First-principles data

orthorhombic La₂CrN₄ in Pnma by DFT-r2SCAN -> energy of formation -1.36 eV per atom
trigonal MnIrBr₆ in P3̄1m by r2SCAN+U+rVV10 -> site moments (Mn) 4.36 μB, site moments (Ir) -0.30 μB, site moments (Br) -0.03 μB
triclinic C₉H₁₁Cd₂NO₁₃ in P1̄ by r2SCAN+rVV10 shifted to the HSE06 gap -> onset of direct absorption at 1 per μm 4.48 eV, calculated onset above band gap 0.14 eV, onset of direct absorption at 10 per μm 4.70 eV, direct absorption at 589 nm 0.00 per μm, efficiency of an ideal solar cell 0.5 μm thick by direct absorption 0.0 %
rhombohedral CsNa₂SbCl₆ in R3 by r2SCAN+rVV10 shifted to the HSE06 gap -> refractive index at long wavelengths 1.83, electronic permittivity 3.34, refractive index at 589 nm 1.88, birefringence at long wavelengths 0.018, birefringence at 589 nm 0.024, Abbe number 19
Fr2BeTe2 in Ibam by r2SCAN+rVV10 -> hole mass (along c) 1.1 m_e, hole mass (along a) 1.3 m_e, hole mass (along b) 3.1 m_e
RhSF in P3m1, at 300 K by r2SCAN+rVV10 -> median speed (heat carriers along the worst direction) 1.3 km/s, median lifetime (heat carriers along the worst direction) 43 ps
monoclinic MoTe₂ in C2/m by r2SCAN+D4 -> bulk modulus 36 GPa [measured: MoTe2 (P63/mmc): bulk modulus 39.4 GPa (by x-ray diffraction under pressure, on a powder)]
monoclinic Sc₃CuGa₃ in C2/m by DFT-r2SCAN -> field gradient Vzz (Cu) 2.96 ×10²¹ V/m², field gradient's asymmetry (Cu) 0.11, quadrupole coupling size (Cu) 15.7 MHz, highest NQR line (Cu) 7.88 MHz
orthorhombic Hf₂ZrAlN in Cmcm by DFT-r2SCAN -> energy of formation -1.06 eV per atom
Ca2SnGeN4 in Pmn21 by DFT-r2SCAN (remark: signs depend on the cell's orientation) -> second-harmonic coefficient (d32) 2.24 pm/V, second-harmonic coefficient (d31) -0.81 pm/V, second-harmonic coefficient (d33) -0.70 pm/V
TiFeNiAl in F-43m by DFT-r2SCAN -> elastic constant (C11) 267 GPa, elastic constant (C12) 116 GPa, elastic constant (C44) 119 GPa
hexagonal ScPt₅ in P6̄2m by DFT-r2SCAN -> wavelength (dip in reflectance) 460 nm, reflectance (dip in reflectance) 52 %
BaCuP2O7 in P-1 by r2SCAN and HSE06 -> electronic permittivity 2.87, ionic permittivity 5.41, refractive index 1.69, birefringence 0.112, reflectance below the gap 0.066, electronic polarisability 13.1 Å³ per formula unit
triclinic Ba₂Cu₂NiF₁₂ in P1̄ by r2SCAN+U -> quadrupole coupling size (Cu) 22.3 MHz, highest NQR line (Cu) 11.2 MHz, field gradient Vzz (Ni) -5.23 ×10²¹ V/m², field gradient's asymmetry (Ni) 0.18, quadrupole coupling size (Ni) 20.5 MHz, highest NQR line (Ni) 10.3 MHz
WO2F2 in Pmc21, holes by HSE06+SOC -> Seebeck coefficient at 900 K (doping 1e+18 per cm³) 715 μV/K, Seebeck coefficient at 900 K (doping 1e+19 per cm³) 517 μV/K, Seebeck coefficient at 900 K (doping 1e+20 per cm³) 318 μV/K, Seebeck coefficient at 900 K (doping 1e+21 per cm³) 122 μV/K
NaBeSb in P4/nmm by DFT-r2SCAN -> volume 21.3 Å³ per atom [measured: NaBeSb (P63/mmc): volume 23.10 Å³/atom (diffraction)]
triclinic C₃₀H₂₄CdN₄O₈ in P1̄ by r2SCAN+rVV10 -> nearest neighbours (Cd–O) 2.29 Å
anatase TiO₂, n-type conduction by r2SCAN+SOC -> highest power factor over relaxation time (300 K) 5.7 ×10¹⁰ W/(m K² s), highest power factor over relaxation time (600 K) 15 ×10¹⁰ W/(m K² s), highest power factor over relaxation time (900 K) 26 ×10¹⁰ W/(m K² s)
β-K2SO4-type Cs₂ZnCl₄ by r2SCAN+rVV10 -> energy above hull 0.0 meV/atom, cohesive energy 3.26 eV/atom, density 3.50 g/cm³ [measured: density 3.329 g/cm³ (pycnometry)]
cubic TaMo₁₅ in Pm3̄m, Pb dopant on a Mo site (PbMo) (site 2 of 4), on 1 of 30 sublattice sites by r2SCAN+SOC (remark: doubtful: it includes the strain energy of another functional's geometry) -> substitution energy 2.13 eV
rhombohedral ordered Mg₂Sn₀.₅Ge₀.₅ in R3̄m, n-type conduction by HSE06+SOC -> highest power factor over relaxation time (with a coefficient of at least 100 microvolt per K, 300 K) 11 ×10¹⁰ W/(m K² s), highest power factor over relaxation time (with a coefficient of at least 100 microvolt per K, 600 K) 62 ×10¹⁰ W/(m K² s)
monoclinic Au₄Ag₂Cd₃ in C2/m, biaxially strained by -1.6% in the (010) plane by DFT-r2SCAN -> longest distance from Cd to its first shell of neighbours 3.095 Å, strain normal to the (010) plane 2.445 %
LiRhO2 in Fd-3m, electrons by HSE06+SOC -> Seebeck coefficient at 300 K (doping 1e+18 per cm³) -652 μV/K, Seebeck coefficient at 300 K (doping 1e+19 per cm³) -454 μV/K, Seebeck coefficient at 300 K (doping 1e+20 per cm³) -260 μV/K, Seebeck coefficient at 300 K (doping 1e+21 per cm³) -98 μV/K
monoclinic Ba₂Cu(OH)₆ in P2₁/c by r2SCAN+U -> quadrupole coupling size (Cu) 55.4 MHz, highest NQR line (Cu) 27.7 MHz